formula, symmetry, system, method, remark, result, experiment
C₁₀H₁₁Cl₅N₂Re, "P2₁/m, #11", -, r²SCAN+rVV10, -, "electrons per atom (filled shells, C 2p) 2.7; band centre from the valence band top (filled shells, C 2p) -5.32 eV; electrons per atom (filled shells, Cl 3p) 5.5; band centre from the valence band top (filled shells, Cl 3p) -2.55 eV", -
SnScTe, "P4/nmm, #129", (001) plane strained biaxially by -1%, PBEsol, without LO-TO splitting, top optical phonon 201 cm-1, -
BiLaOSeS, "P4/nmm, #129", -, HSE06, -, calculated band gap 1.15 eV, "band gap 0.5 eV (polycrystal, diffuse reflectance)"
PdNbGe, "I4mm, #107", -, r2SCAN, -, calculated band gap 0.00 eV, -